First-principles data

Ge substituting for Al (next to 8 Al, 2 Nb and 2 Ta) in TaNbMoAl9 in Fmm2, orthorhombic (1 in 27) was studied in DFT (r2SCAN), where its lattice constant a equals 5.403 Å, its lattice constant b equals 8.446 Å, its lattice constant c equals 16.22 Å, its mean distance from the doped site to its 12 nearest neighbours equals 2.818 Å and its change in volume per atom equals -0.013 %.
LuPd3 in Pm-3m was studied in DFT (r2SCAN), where its lattice constant a equals 4.069 Å. Experiment gives it a = 4.029 Å (diffraction).
rock-salt magnesium oxide was studied in DFT (r2SCAN), where its lattice constant a equals 4.204 Å, its density equals 3.602 g/cm³, its mean distance to the nearest neighbour equals 2.102 Å, its shortest distance from O to its first shell of neighbours equals 2.102 Å and its longest distance from O to its first shell of neighbours equals 2.102 Å. When MgO (Fm-3m) is measured, a = 4.212 Å (powder, 298 K, fine-grained sample, X-ray camera) and the density is 3.6 g/cm³ (periclase, specific gravity).
Within DFT (PBEsol), Ga substituting for Ni in trirutile nickel tantalate (1 in 4) is found to have a lattice constant a of 4.726 Å, a lattice constant c of 9.006 Å, a mean distance from the doped site to its 6 nearest neighbours of 2.012 Å and a change in volume per atom of 0.062 %.
Within DFT (r2SCAN), Pd substituting for Pt (next to 12 Pt) in RhPt4 in R-3m (1 in 28) is found to have a lattice constant a of 2.767 Å, a lattice constant c of 33.87 Å, a mean distance from the doped site to its 12 nearest neighbours of 2.783 Å and a change in volume per atom of -0.109 %.
Within DFT (PBEsol), BaVNiAs2 in I-4m2 (spins parallel) is found to have a lattice constant a of 3.966 Å, a lattice constant c of 12.90 Å, a density of 6.495 g/cm³ and a mean distance to the nearest neighbour of 2.593 Å.
bixbyite indium oxide in Ia-3, cubic was studied in DFT (PBEsol), where its lattice constant a equals 10.162 Å. In experiments on it, a = 10.117 Å (bixbyite).
O substituting for F (site 1 of 6) in MgScAg2F7 in Imm2, orthorhombic (1 in 28) was studied in hybrid DFT (HSE06), where its lattice constant a equals 7.515 Å, its lattice constant b equals 10.59 Å, its lattice constant c equals 7.843 Å, its mean distance from the doped site to its 2 nearest neighbours equals 2.089 Å and its change in volume per atom equals 0.174 %.
Within DFT (r2SCAN), AgMnF3 in Pm-3m, cubic is found to have a lattice constant a of 4.095 Å. As measured, it has a = 4.03 Å (cubic perovskite).
Within hybrid DFT (HSE06), Sc3AlN4 in I4/mmm (-1% biaxial strain in the (001) plane) is found to have a lattice constant a of 4.384 Å, a lattice constant c of 8.780 Å, a density of 4.288 g/cm³, a mean distance to the nearest neighbour of 2.159 Å, a shortest distance from Sc to its first shell of neighbours of 2.192 Å and a longest distance from Sc to its first shell of neighbours of 2.288 Å.
Within DFT (r2SCAN), ordered SnSe0.5Te0.5 in R-3m, rhombohedral is found to have a lattice constant a of 4.384 Å, a lattice constant c of 42.80 Å, a density of 6.209 g/cm³ and a mean distance to the nearest neighbour of 3.079 Å.
Within DFT (r2SCAN), Pb2Hf2ZrO8 in C2/m, monoclinic (at 20 GPa) is found to have a lattice constant a of 11.16 Å, a lattice constant b of 6.227 Å, a lattice constant c of 5.420 Å, a density of 9.333 g/cm³, a mean distance to the nearest neighbour of 2.069 Å and a shortest distance from O to its first shell of neighbours of 1.995 Å.